formula, symmetry, functional, result, experimental value
PrLuSe3, Cmcm, r2SCAN+rVV10, G-modulus 35 GPa; E 91 GPa, -
LiAuAl, F-43m, r2SCAN meta-GGA, G-modulus 9 GPa; E 26 GPa, -
intermetallic MgAg₃Zn₈, "P3m1, No. 156", r2SCAN meta-GGA, G-modulus 47.5 GPa; E 122 GPa; transverse contraction ratio 0.28; D_calc 7.92 g/cc; B 93.7 GPa; universal anisotropy 0.24, -
heterosite iron phosphate, -, r2SCAN+U, G-modulus 52.9 GPa; E 123 GPa; transverse contraction ratio 0.16; D_calc 3.64 g/cc; B 60.1 GPa; universal anisotropy 0.28, "density 3.75 g/cm³ (η, crystal structure); FePO4 (P3121): bulk modulus 24.2 GPa (high-pressure neutron powder diffraction)"
intermetallic ZrCuZn, "P6̄2m, No. 189", r2SCAN meta-GGA, G-modulus 59.1 GPa; E 154 GPa; transverse contraction ratio 0.30; D_calc 7.59 g/cc; B 130 GPa; universal anisotropy 0.98, -
barium chromium niobium oxide Ba₂CrNbO₆, "P6₃/mmc, No. 194", r2SCAN meta-GGA, G-modulus 92 GPa; E 228 GPa, -
barium magnesium bismuth antimonide BaMg₂BiSb, "P3m1, No. 156", r2SCAN+rVV10, G-modulus 26.3 GPa; E 64.5 GPa; transverse contraction ratio 0.22; D_calc 5.21 g/cc; B 38.9 GPa; universal anisotropy 0.36, -
BiNiSbO₆, "P4₂nm, No. 102", r2SCAN+U, G-modulus 82.5 GPa; E 214 GPa; transverse contraction ratio 0.30; D_calc 7.54 g/cc; B 171 GPa; universal anisotropy 1.6, -
intermetallic MgTi₄Pt₅, "P4/mmm, No. 123", r2SCAN meta-GGA, G-modulus 92.6 GPa; E 239 GPa; transverse contraction ratio 0.29; D_calc 12.8 g/cc; B 190 GPa; universal anisotropy 0.61, -
Chevrel-phase Mo₃Te₄, -, GGA-PBEsol, G-modulus 16 GPa; E 44 GPa, -
antifluorite magnesium germanide, "Fm3̄m, No. 225", r2SCAN meta-GGA, G-modulus 50 GPa; E 115 GPa, shear modulus 46.8 GPa (Voigt average from measured stiffnesses)
lanthanum iridium selenide La₅IrSe₄, "I4/mmm, No. 139", r2SCAN meta-GGA, G-modulus 35 GPa; E 90 GPa, -
TiFeGe, Pnma, r2SCAN meta-GGA, G-modulus 79 GPa; E 199 GPa, -
lanthanum palladium germanide La₂Pd₅Ge₂, "P4/mmm, No. 123", r2SCAN meta-GGA, G-modulus 36.0 GPa; E 97.4 GPa; transverse contraction ratio 0.35; D_calc 9.21 g/cc; B 111 GPa; universal anisotropy 0.41, -
intermetallic SrCaRhGa, "R3m, No. 160", r2SCAN+rVV10, G-modulus 10.1 GPa; E 27.3 GPa; transverse contraction ratio 0.36; D_calc 4.14 g/cc; B 27.0 GPa; universal anisotropy 1.8, -
beryllium molybdenum telluride BeMoTe, "Cmcm, No. 63", r2SCAN meta-GGA, G-modulus 33 GPa; E 80 GPa, -
Ca6RhGa2, P-62m, r2SCAN meta-GGA, G-modulus 18.2 GPa; E 46.7 GPa; transverse contraction ratio 0.28; D_calc 3.17 g/cc; B 35.4 GPa; universal anisotropy 0.38, -
Y7Al24NbO48, P1, r2SCAN meta-GGA, G-modulus 90 GPa; E 229 GPa, -
hafnium niobium nitride Hf₄NbN₅, "R3̄m, No. 166", r2SCAN meta-GGA, G-modulus 155 GPa; E 392 GPa, -
Ga2CrTe3, R3m, r2SCAN+D4, G-modulus 8 GPa; E 23 GPa, -
cobalt aluminum silicide Co₅Al₄Si, "P4/mmm, No. 123", r2SCAN meta-GGA, G-modulus 119 GPa; E 298 GPa; transverse contraction ratio 0.25; D_calc 6.42 g/cc; B 201 GPa; universal anisotropy 0.54, -
intermetallic YBe₁₃, "Fm3̄c, No. 226", r2SCAN meta-GGA, G-modulus 132 GPa; E 285 GPa; transverse contraction ratio 0.08; D_calc 2.59 g/cc; B 113 GPa; universal anisotropy 0.03, density 2.56 g/cm³
intermetallic Y₅RuCu₄, "P4/mmm, No. 123", r2SCAN meta-GGA, G-modulus 38.8 GPa; E 101 GPa; transverse contraction ratio 0.29; D_calc 6.46 g/cc; B 81.2 GPa; universal anisotropy 0.05, -
NbFe4Sn, F-43m, r2SCAN meta-GGA, G-modulus 83.6 GPa; E 214 GPa; transverse contraction ratio 0.28; D_calc 8.53 g/cc; B 161 GPa; universal anisotropy 0.18, -